crystal  lab value  theory  mean linear thermal expansion coefficient at 300 K [10⁻⁶/K]  mean Grüneisen parameter at 300 K  heat capacity at constant pressure at 300 K [J/(mol K)]  entropy at 298.15 K [J/(mol K)]
scheelite-type lead molybdate (PbMoO4)  linear thermal expansion coefficient 18.7 10⁻⁶/K (powder, 298 to 1173 K, high-temperature X-ray diffraction), Grüneisen parameter 1.362 (298 K, Hill average from single-crystal elastic constants, ultrasonic pulse), heat capacity 119.7 J/(mol K) (298.15 K, evaluated compilation), standard entropy 166.1 J/(mol K) (298.15 K, evaluated compilation)  GGA-PBEsol  15.75  1.573  120.66  159.48